DFT results

Formula; Symmetry; Case; Functional; Remark; Result; experiment
ordered Cd0.5Hg0.5S; P-4m2, #115; -; DFT (PBEsol); -; mean atomic volume 25.2 Å³ per atom; -
PtErSi; Pnma, #62; -; r2SCAN meta-GGA; -; compression modulus 148 GPa; -
NbW2S4Se2; Cm, #8; nanosheet, 2-layer stack; PBE+D3(BJ); -; cleavage energy Ecl 0.60 J/m^2; -
ordered Mg0.8Zn0.2O(0 1 0) surface; Immm, #71; 8.4 Å slab; r2SCAN meta-GGA; -; surface electron affinity 1.69 eV; -
ZnCu; R-3m; -; DFT (PBEsol); -; mean atomic volume 12.4 Å³ per atom; ZnCu (Pm-3m): volume 12.77 Å³/atom (diffraction)
Pd2Y3; R-3, #148; -; DFT (PBEsol); -; mean atomic volume 23.6 Å³ per atom; -
NaHfZr2N4; Cmmm; -; PBEsol, Reuss's bound at 300 K; -; PBEsol Reuss bulk modulus KR at 300 K 203.1 GPa; -
Cs2LiCrBr6; P-3m1; -; r2SCAN+rVV10; -; E_form -1.67 eV atom⁻¹; -
PdCoRb2Cl6; P4/mmm, #123; -; r2SCAN+U+rVV10; -; E_form -1.44 eV atom⁻¹; -
ordered Cd0.25Hg0.75S; Cm, #8; -; PET-OMAD-S (machine-learned potential); -; mean atomic volume 25.2 Å³ per atom; -
TaN; P-62m, #189; -; r2SCAN meta-GGA; -; "smallest eigenvalue of the plasma frequency tensor 3.21 eV; planar-surface αs 54 %; T_vis (20 nm film) 16 %"; -
ordered In0.5Ga0.5Bi(0 0 1) surface; P4_2/nmc, #137; 4.9 Å slab; rSCAN; -; workfunction 4.81 eV; -
zinc blende AlAs; F-43m, #216; pressurized to 3 GPa; GLLB-SC; -; theoretical lowest direct bandgap 3.549 eV; AlAs (zincblende, F-43m) at ambient pressure: smallest direct gap 3.03 eV (300 K, excitonic gap, high impurity content, photoluminescence)
FeIr4Al3; I41/amd; -; r2SCAN meta-GGA; -; "mass per unit volume 13.96 g/cc; energy above the convex hull of competing phases 11 meV/atom; cohesive energy (E_coh) 6.32 eV atom⁻¹; density of states at the Fermi level 0.47 per eV per atom"; -
SnO; Pmn2_1, #31; nanosheet, 2-layer stack; rev-vdW-DF2; doubtful; mh* (harmonic average over directions) 3.284 m0; -
Ni2OF3; Amm2; -; r2SCAN+U; -; magnetic moment 0.00 Bohr magnetons per atom; -